Mg<sub>2</sub>HgSe<sub>2</sub>Te (Cm, No. 8) / LDA+U / volume: 28.3 Å^3/atom
InAl<sub>4</sub>P<sub>3</sub>As<sub>2</sub> (Imm2, No. 44) / LDA / volume: 21.8 Å^3/atom
Bi2Th2O6Se (Pnnm) / HSE06 / volume: 16.5 Å^3/atom
NiCrF<sub>5</sub> (C2/c, No. 15) / MACE-MPA-0 (machine-learned potential) / volume: 12.9 Å^3/atom
BaSrZrTiO<sub>6</sub> (F-43m, No. 216) / PBEsol+U / volume: 13.4 Å^3/atom
Li3Mn2HfSe6 (C2/m) / r2SCAN / volume: 19.9 Å^3/atom
VAs<sub>4</sub> (C2/c, No. 15) / PET-OMat-S (machine-learned potential) / volume: 19.9 Å^3/atom
Sc0.25V0.75N (Fm-3m), random alloy / r2SCAN / volume: 9.5 Å^3/atom
YScPd<sub>4</sub>Ga<sub>2</sub> (P-6m2, No. 187) / r2SCAN / volume: 17.8 Å^3/atom
SrCu<sub>2</sub>O<sub>2</sub> (I4<sub>1</sub>/amd, No. 141), -2% uniaxial deformation along [001] / optB86b-vdW / volume: 14.6 Å^3/atom
Ir<sub>3</sub>Al (I4/mcm, No. 140), under 10 GPa / LAK / volume: 13.9 Å^3/atom
BiAuS<sub>2</sub> (P3<sub>1</sub>21, No. 152) / r²SCAN+rVV10 / volume: 24.4 Å^3/atom
TiCu<sub>7</sub>Al<sub>5</sub> (Imm2, No. 44) / r2SCAN / volume: 13.3 Å^3/atom
Pr<sub>2</sub>NiO<sub>4</sub> (P4<sub>2</sub>/ncm, No. 138) / r²SCAN+U / volume: 13.4 Å^3/atom [experiment: volume = 13.10 Å³/atom (diffraction)]
Pd6PbSb (C2/m), C2/m order / r2SCAN / volume: 16.6 Å^3/atom
La<sub>3</sub>Cr<sub>2</sub>N<sub>6</sub> (I4/mmm, No. 139), non-spin-polarized / PBEsol / volume: 13.0 Å^3/atom
TaCoRuIr (Pmmm, No. 47) / r2SCAN / volume: 13.9 Å^3/atom
TaNbMo<sub>8</sub> (Cmmm, No. 65), biaxial ε<sub>∥</sub> = +2%, (001) plane / r²SCAN+SOC / volume: 16.4 Å^3/atom
MnCo<sub>4</sub>Ga<sub>3</sub> (Pmmm, No. 47) / r2SCAN / volume: 11.7 Å^3/atom
Mg<sub>2</sub>Hf<sub>3</sub>TiCo<sub>2</sub>Ni<sub>4</sub>Sb<sub>6</sub> (P3m1, No. 156) / r2SCAN / volume: 18.2 Å^3/atom
SiNiGe (Pnma) / PBEsol / volume: 14.2 Å^3/atom
TiTe5 (Cmcm) / r²SCAN+rVV10 / volume: 31.9 Å^3/atom
Li<sub>2</sub>LaScTe<sub>4</sub> (P2/m, No. 10) / PBEsol / volume: 27.7 Å^3/atom
TiGeO4 (Cmmm), +1.5% uniaxial strain along [001] / r2SCAN / volume: 10.0 Å^3/atom
Zn<sub>3</sub>SeTe<sub>2</sub> (C222, No. 21), biaxial ε<sub>∥</sub> = -1.5%, (001) plane / MACE-MPA-0 (machine-learned potential) / volume: 24.5 Å^3/atom
antimony telluroiodide (SbTeI) (C2/m, No. 12) / MS2 / volume: 36.3 Å^3/atom [experiment: volume = 34.63 Å³/atom (diffraction)]
C20H22CuO4 (P-1) / r²SCAN+rVV10 / volume: 9.0 Å^3/atom [experiment: volume = 9.81 Å³/atom (298 K, diffraction)]
Ga<sub>3</sub>B<sub>5</sub>N<sub>6</sub>Sb<sub>2</sub> (Pm, No. 6), under 7.5 GPa / PET-MAD-S 1.6 (machine-learned potential) (remark: doubtful: it relaxed to a cell whose proportions differ from the given one's by over 8%) / volume: 11.9 Å^3/atom
C<sub>3</sub>H<sub>7</sub>PO<sub>2</sub> (P-1, No. 2), under 3 GPa / HSE06+D3 / volume: 8.6 Å^3/atom
CaTc2O8 (P-3m1) / r²SCAN+D3(BJ) / volume: 15.5 Å^3/atom
V2Ru3Pt3 (Pmmm) / r2SCAN / volume: 13.9 Å^3/atom
Tl<sub>2</sub>Sb<sub>2</sub>O(PO<sub>4</sub>)<sub>2</sub> (C2/c, No. 15) / r2SCAN / volume: 18.4 Å^3/atom